Simulation summary

wurtzite aluminium nitride, at 10 GPa
functional: PET-OMAD-S (machine-learned potential)
volume: 10 Å³/atom
observed: AlN (P63mc) at ambient pressure: volume = 10.43 Å³/atom (diffraction)

BiSF in Pmn21
functional: vdW-DF-cx
volume: 18 Å³/atom

niccolite (nickel monoarsenide)
functional: PET-OMat-S (machine-learned potential)
volume: 14 Å³/atom
observed: volume = 14.07 Å³/atom (diffraction)

NbMo2F9 in P-3m1
functional: r2SCAN+U
volume: 18 Å³/atom

rock-salt HfN in Fm-3m
functional: DFT (LDA)
volume: 11 Å³/atom
observed: volume = 11.53 Å³/atom (diffraction)

intermetallic SnCu2 in I4/mmm
functional: PET-MAD-S 1.6 (machine-learned potential)
volume: 16 Å³/atom

zinc blende ZnS, +1.5% biaxial strain in the (001) plane
functional: DFT (LDA)
volume: 19 Å³/atom
observed: unstrained ZnS (F-43m): volume = 19.84 Å³/atom (diffraction)

Eu2IBrF2 in P21/m
functional: r2SCAN+rVV10
volume: 23 Å³/atom

TaSiC2 in P3m1
functional: PET-MAD-S 1.6 (machine-learned potential)
volume: 12 Å³/atom

KLi2LaF6 in Fm-3m
functional: hybrid DFT (HSE06)
volume: 11 Å³/atom

tripotassium tetrathiovanadate in I-43m
functional: r2SCAN+rVV10
volume: 27 Å³/atom
observed: K3VS4 (Pnma): volume = 27.56 Å³/atom (diffraction)

Nb3In in Fm-3m
functional: DFT (PBEsol)
volume: 18 Å³/atom
observed: Nb3In (Pm-3n): volume = 18.64 Å³/atom (diffraction)

alpha-germanium(II) telluride
functional: MACE-MPA-0 (machine-learned potential)
volume: 29 Å³/atom
observed: GeTe (Fm-3m): volume = 27.27 Å³/atom (diffraction)

face-centered cubic elemental lithium, +3.6% biaxial strain in the (110) plane
functional: MEAM (force field)
volume: 22 Å³/atom
observed: unstrained Li (Fm-3m): volume = 21.35 Å³/atom (diffraction)

V3B2O8 in C2/m
functional: DFT (PBE)
volume: 9 Å³/atom

LiOH in P42
functional: DFT (r2SCAN)
volume: 8 Å³/atom
observed: LiOH (P4/nmm): volume = 9.08 Å³/atom (diffraction)

cubic boron monoarsenide, +2.4% uniaxial strain along [001]
functional: DFT (r2SCAN)
volume: 14 Å³/atom
observed: unstrained BAs (F-43m): volume = 13.63 Å³/atom (diffraction)

GeS in R3m
functional: DFT (PBEsol)
volume: 19 Å³/atom
observed: GeS (Pnma): volume = 20.54 Å³/atom (diffraction)

K2NaCrAs2 in C2/m
functional: DFT (r2SCAN)
volume: 29 Å³/atom

Ta2MoRe in Fm-3m
functional: DFT (PBEsol)
volume: 16 Å³/atom

YNiSb (yttrium nickel antimonide) in F-43m
functional: BLYP
volume: 23 Å³/atom
observed: volume = 20.96 Å³/atom (diffraction)

GdS2 in P21/c
functional: r2SCAN+rVV10
volume: 20 Å³/atom

Ru2CuAl in I-4m2
functional: SevenNet-l3i5 (machine-learned potential)
volume: 14 Å³/atom

intermetallic Fe2CoNi in P4/mmm
functional: DFT (r2SCAN)
volume: 11 Å³/atom